First-principles data

DFT (r2SCAN) predicts that monoclinic Ca1 Ge2 O10 Sr1 Ti2 (P21, #4) has a gap slope with pressure of -13.6 meV/GPa, a calculated gap slope with log volume of 1.49 eV and a hydrostatic bulk modulus of 109 GPa.

DFT (r2SCAN) predicts that α-strontium metagermanate has a gap slope with pressure of 24.6 meV/GPa, a calculated gap slope with log volume of -1.69 eV, a calculated least direct gap slope with log volume of -1.48 eV and a hydrostatic bulk modulus of 68.5 GPa. Experimentally, SrGeO3 (Pm-3m) has a bulk modulus of 203 GPa (powder, synchrotron X-ray diffraction at 22-55 GPa).

r2SCAN+rVV10 predicts that trigonal Bi1 Ge1 Te3 (P-31m, #162) has a gap slope with pressure of -265 meV/GPa, a calculated gap slope with log volume of 5.65 eV, a calculated least direct gap slope with log volume of 4.09 eV and a hydrostatic bulk modulus of 21.3 GPa.

DFT (r2SCAN) predicts that K5Pr4Si4O16F (I-4) (remark: 4f levels left out) has a gap slope with pressure of 64.5 meV/GPa, a calculated gap slope with log volume of -6.33 eV, a calculated least direct gap slope with log volume of -6.33 eV and a hydrostatic bulk modulus of 98.1 GPa.